DFT results

Formula & Space group & System & experiment & Theory & Remark & Highest zone-center phonon [cm-1] \\
\hline
TaAu$_3$SeTe$_3$ & R3m, no. 160 & - & - & MACE-MPA-0 (machine-learned potential) & without LO-TO splitting & 223 \\
Be$_4$SO$_3$ & Amm2, no. 38 & - & - & DFT (r2SCAN) & without LO-TO splitting & 912 \\
Zr3TiS8 & R-3m & - & - & r²SCAN+D3(BJ) & without LO-TO splitting & 340 \\
Ge$_3$Sn$_3$Se$_2$Te$_4$ & C2/m, no. 12 & - & - & PET-MAD-S 1.6 (machine-learned potential) & without LO-TO splitting & 166 \\
Co3Si & Pm-3m & +1.5% biaxial strain in the (111) plane & - & AM05 & without LO-TO splitting & 352 \\
Zr$_4$AgAl$_3$ intermetallic & I4/mmm, no. 139 & - & - & PET-OMat-S (machine-learned potential) & without LO-TO splitting & 305 \\
H$_3$SBr & R3m, no. 160 & - & - & optB88-vdW & without LO-TO splitting & 2175 \\
InSr$_2$SbS$_5$ & Cmc2$_1$, no. 36 & - & - & r²SCAN+rVV10 & has imaginary modes; without LO-TO splitting & 360 \\
Ti$_6$InSn intermetallic & Pm$\bar{3}$, no. 200 & - & - & DFT-PBEsol & without LO-TO splitting & 315 \\
BaAu$_4$Bi$_4$ intermetallic & I4/m, no. 87 & - & - & DFT-PBEsol & without LO-TO splitting & 145 \\
MoTe2 & P-6m2 & - & MoTe2 (P63/mmc): highest zone-centre phonon = 290 cm⁻¹ (micro-Raman) & r²SCAN+rVV10 & without LO-TO splitting & 292 \\
Lu$_2$OSeF$_2$ & R$\bar{3}$m, no. 166 & +2% (11$\bar{2}$0) biaxial strain, out-of-plane dimension fixed & - & DFT-PBEsol & without LO-TO splitting & 514 \\
CaSrI$_2$Br$_2$ & P$\bar{1}$, no. 2 & - & - & DFT (r2SCAN) & without LO-TO splitting & 177 \\
Mn$_4$Be$_3$Ge$_3$O$_{12}$Se & P$\bar{4}$3n, no. 218 & - & - & r²SCAN+U & without LO-TO splitting & 879 \\
AlBAs$_2$ & R3m, no. 160 & P = 5 GPa & - & CHGNet 0.3.0 (machine-learned potential) & without LO-TO splitting & 540 \\
C$_{10}$H$_4$Br$_2$N$_4$S$_4$ & P2$_1$/c, no. 14 & P = 3 GPa & - & rVV10 & without LO-TO splitting & 3184 \\
niobium titanium germanide NbTiGe & I4/mmm, no. 139 & - & - & DFT-PBEsol & without LO-TO splitting & 378 \\
ZrMgTeO$_6$ & P312, no. 149 & +3% (11$\bar{2}$0) biaxial strain, out-of-plane dimension fixed & - & PET-MAD-S 1.6+D3(BJ) (machine-learned potential) & without LO-TO splitting & 657 \\
AuGeAs$_2$ & C2/m, no. 12 & P = 10 GPa & - & DFT (r2SCAN) & without LO-TO splitting & 243 \\
Ti2Mo2CN & Imm2 & - & - & MACE-MPA-0 (machine-learned potential) & without LO-TO splitting & 620 \\
InAlPAs & P2221 & - & - & PET-OMAD-S (machine-learned potential) & without LO-TO splitting & 389 \\
C$_7$H$_3$F$_2$N & P2$_1$/m, no. 11 & P = 2 GPa & - & r²SCAN+D3(BJ) & without LO-TO splitting & 3269 \\
BaThP$_2$O$_8$ & C2/c, no. 15 & - & - & DFT (r2SCAN) & without LO-TO splitting & 1105 \\
KMoO3(IO3) & P21/c & - & - & DFT (r2SCAN) & without LO-TO splitting & 961 \\
BiSF & Pnma & - & - & r²SCAN+rVV10 & without LO-TO splitting & 327 \\
K2SO4 & Pnma & - & highest zone-centre phonon = 1146 cm⁻¹ (powder, Raman) & DFT (r2SCAN) & without LO-TO splitting & 1164 \\
LiAcPb2Se4 & I4/mmm & - & - & DFT-PBEsol & without LO-TO splitting & 160 \\
MgPd$_5$Al$_2$ intermetallic & I4/mmm, no. 139 & - & - & PET-OMat-S (machine-learned potential) & without LO-TO splitting & 329 \\
molybdenum sulfide MoS$_2$ & R$\bar{3}$m, no. 166 & in the HfS$_2$ lattice & unstrained MoS2 (P63/mmc): highest zone-centre phonon = 470 cm⁻¹ (300 K, infrared reflectivity) & vdW-DF & doubtful; without LO-TO splitting & 297 \\
magnesium mercury zinc telluride Mg$_2$HgZnTe$_4$ & P$\bar{4}$m2, no. 115 & - & - & BEEF-vdW & without LO-TO splitting & 272 \\
MoTeO$_6$ & R$\bar{3}$, no. 148 & - & - & DFT (r2SCAN) & without LO-TO splitting & 935 \\
HfNbF6 & Fm-3m & - & - & DFT-PBEsol & doubtful: a missing or small moment may come from starting with too little spin, or none; without LO-TO splitting & 538 \\